Computed values

## RhTeBr in Pnma, orthorhombic
r²SCAN results
crystal density: 6.89 g/cm3
energy above the convex hull of competing phases: 136 meV/atom
atomisation energy per atom: 3.44 eV per atom

## KBa(N3)2F in I4/mcm, tetragonal
HSE results
computed smallest direct gap: 4.29 eV

## gadolinium aluminate perovskite
r²SCAN results
net magnetization: 0.00 μ_B/atom

## ZnPS3 in C2/m, monoclinic, ultrathin sheet, 1 layer thick
PET-OMat-S+D3(BJ) (machine-learned potential) results
energy of cleavage: 0.31 J/m^2

## LaRu2RhB2 in Cmmm, orthorhombic
r²SCAN results
heat of formation: -0.57 eV per atom

## GaAs grown at 480 °C (anion share 0.7) with Be at a doping level of 10^19.3 cm⁻³
r2SCAN results
log10 of the hole concentration in cm⁻³: 19.30
acceptor ionization energy: 0.0202 eV
thermodynamic supersaturation: -0.280 eV

## TiNiSi in F-43m
WC results
electron effective mass: 0.88 m₀

## ScAlN2 in P-4m2, tetragonal
GGA-PBEsol results
heat of formation: -1.50 eV per atom

## dibarium nitride in R-3m, rhombohedral
GGA-PBEsol results
a-axis lattice constant: 3.928 Å
cell length c: 22.44 Å
crystal density: 4.797 g/cm3
avg. NN distance rNN: 2.706 Å
d_min(Ba–first shell): 2.706 Å
longest Ba–neighbour distance in the first coordination sphere: 2.706 Å
experiment: a = 4.029, c = 22.425 Å (293 K, diffraction)

## LuMn5Bi6 in R-3, rhombohedral
r²SCAN results
maximum atomic magnetic moment μ_max: 4.25 Bohr magnetons
saturation magnetic polarisation Js: 0.76 T
Fermi-level spin polarization magnitude: 60 %
E(lowest non-FM order) − E(FM): 102.5 meV per magnetic atom

## TaMnNi2 in I-4m2, tetragonal
r2SCAN with spin-orbit coupling, self-consistent results
self-consistent r2SCAN magnetocrystalline anisotropy constant K: 4.51 MJ/m³
self-consistent r2SCAN magnetic anisotropy energy per magnetic atom: 1.445 meV

## Zr2N2S in P-3m1
CHGNet 0.3.0 (machine-learned potential) results
V/N: 15.1 A^3/atom
experiment: volume 14.43 Å³/atom (diffraction)

## NaMoSbO6 in P63
r2SCAN+U results
crystal density: 4.24 g/cm3

## Ir3Sn2S2 in R-3m, rhombohedral
r²SCAN results
V/N: 18.1 A^3/atom

## wurtzite boron phosphide, (11-20) biaxial strain, ε = +0.8%
GFN1-xTB (tight binding) results
electron effective mass: 0.55 m₀
experiment: unstrained BP (zincblende, F-43m): electron mass 0.67 m_e (300 K)

## Ta4FeSi in P4/mcc, tetragonal
r²SCAN results
crystal density: 13.99 g/cm3
energy above the convex hull of competing phases: 43 meV/atom
atomisation energy per atom: 7.17 eV per atom
Fermi-level density of states: 0.69 per eV per atom